Simulation summary

At the r2SCAN with spin–orbit coupling level, Hg4TeSe2S (I-42m, #121) (remark: The undoped crystal's own electrons and holes change the coefficient by 10 μV/K or more up to 10¹⁹ per cm³ at 300 K, up to 10²⁰ at 600 K and up to 10²⁰ at 900 K, and the second set's often at heavier doping and lower temperature too. Those values, of which some even have their sign reversed, hang on the gap, and on giving electrons and holes the same relaxation time. r2SCAN usually makes a gap too narrow. HSE06 gives these bands a gap of 0.03 eV) shows an intrinsic carrier concentration at room temperature of 2.9e+18 cm^-3, an intrinsic carrier concentration at 600 K of 9e+18 cm^-3 and an intrinsic carrier concentration at 900 K of 1.9e+19 cm^-3.
At the DFT (r2SCAN) level, wurtzite BeTe (P63mc) (+0.75% biaxial strain in the (11-20) plane) shows a strain perpendicular to the (11-20) plane of -0.328 %.
At the AM05 level, Pb4ZnS4Se (R3m, #160) shows a direction-averaged hole mass mh (harmonic mean) of 0.770 m_e.
According to DFT (r2SCAN), Sc3Ag2Sn (Cmmm) has a ρλ product along the least favorable axis of 13.9 ×10⁻¹⁶ Ω m².
According to r2SCAN+rVV10, C5H2S4 (P212121) has a per-atom electron population of the occupied C(2p) states of 3.1, a per-atom electron population of the occupied H(1s) states of 0.6, a H 1s-band center vs. VBM (occupied states) of -7.18 eV, a per-atom electron population of the occupied S(3p) states of 3.9 and a S 3p-band center vs. VBM (occupied states) of -3.65 eV.
At the hybrid DFT (HSE06) level, Mn6O5F7 (P1, #1) shows a computed direct band gap of 0.29 eV.
According to r2SCAN+rVV10, K3Nd(C2O4)3·3H2O (P-1, #2) (remark: 4f levels left out) has a convex hull distance ΔE_hull of 54 meV/atom and a crystal density of 2.61 g/cm³.
According to DFT (r2SCAN), Sc6In2CO (Fm-3m, #225) has a mean interband ε″ (800–2500 nm) of 9.0.
According to r2SCAN+rVV10, Cs2GeOS2 (C2/m, #12) has a convex hull distance ΔE_hull of 2 meV/atom, a cohesive energy (E_coh) of 3.88 eV/atom and a crystal density of 3.80 g/cm³.
At the r2SCAN+rVV10 level, Fe3CoNi12 (P4/mmm, #123) shows a DOS within ~0.4 eV of EF of 0.726 states/eV per atom, a spin polarisation in the vicinity of the Fermi level of -61.66 % and a largest local spin magnetic moment μ_spin of 3.202 Bohr magnetons.
According to DFT-PBEsol, CoNi3Se2S2 (P-42m, #111) (superlattice with 2/2 periodicity) has a bulk elastic modulus of 53 GPa.
According to DFT (r2SCAN), BaCd (Pm-3m, #221) has a shortest Ba–Cd distance of 3.67 Å.
According to r2SCAN+rVV10 with HSE06 band edges, a hydrogen vacancy defect (VH) in C6H4N4O3Zn (P21/c, #14) (4e (0.47, 0.63, 0.23), μi from equilibrium with the host's decomposition phases) (remark: further charges may be stable) has a defect formation energy ΔHD,q (q = +1, EF = EV) of -0.48 eV, a defect formation energy ΔHD,q (q = 0, EF = EV) of 1.87 eV and a defect formation energy ΔHD,q (q = -1, EF = EV) of 4.57 eV.
According to hybrid DFT (HSE06), Mg18O17(O2) (P-3m1) has an atomic volume of 9 A^3/atom.
According to hybrid DFT (HSE06), LuCo2Ge2 (I4/mmm) (+1.5% uniaxial strain along [001]) has an atomic volume of 15 A^3/atom.
At the DFT (r2SCAN) level, a magnesium atom occupying a hafnium site (MgHf) in glassy Al25Hf12.5O62.5 (site average, EF = 0 at the VBM, chemical potentials from bulk hcp Mg and hcp Hf) (remark: the same calculation in HSE06 failed its lab check; a learned potential made the glass) shows a formation energy in charge state 0 of 6.25 eV, a formation energy in charge state -1 of 7.25 eV and a formation energy in charge state -2 of 7.98 eV.
According to DFT (r2SCAN), Nd2As4O9 (P-1, #2) has an average on-site force constant of Nd of 205 N/m, an average on-site force constant of As of 396 N/m and an average on-site force constant of O of 213 N/m.
According to DFT (r2SCAN), Mg3PdPt2Ga3 (P-62m) has a bare Drude plasma energy of 5.51 eV, a lowest unscreened intraband plasma energy over electric-field directions of 5.12 eV, a lowest plasmon frequency of 14.73 eV, a plasmonic quality factor −ε1/ε2 at 633 nm of 0.83, an αs (opaque sample) of 27 % and a light transmittance τv of a 10 nm layer of 25 %.
At the DFT (r2SCAN) level, MgNiRuGe (F-43m, #216) shows an absorptive part of the interband relative permittivity at 3 eV of 12 and an absorptive part of the interband relative permittivity at 5 eV of 10.
At the PBEsol+D3(BJ) level, Mg2Si (Fm-3m) (+2.4% uniaxial strain along [111], other dimensions held) (remark: without LO-TO splitting) shows a highest Γ-point phonon frequency of 294 1/cm. In the lab, unstrained Mg2Si (Fm-3m) shows a highest zone-centre phonon of 266.9 cm⁻¹ (300 K, infrared-active TO mode).
According to DFT (r2SCAN), Mo2Fe (I4/mcm, #140) has a magnon bandwidth of 273 meV.
At the r2SCAN0 level, fluorite CdF2 (Fm-3m) shows a computed electronic band gap of 6.5 eV. In the lab, CdF2 (Fm-3m) shows a band gap of 7.8 eV (an indirect gap, at an unstated temperature).
At the DFT (r2SCAN) level, Sr6Au2S (Pnnm, #58) shows a ρλ product along the least favorable axis of 54.1 ×10⁻¹⁶ Ω m².
At the DFT (r2SCAN) level, Pb2MnF11 (Ibam, #72) shows a maximum sphere-projected spin moment of 3.19 Bohr magnetons.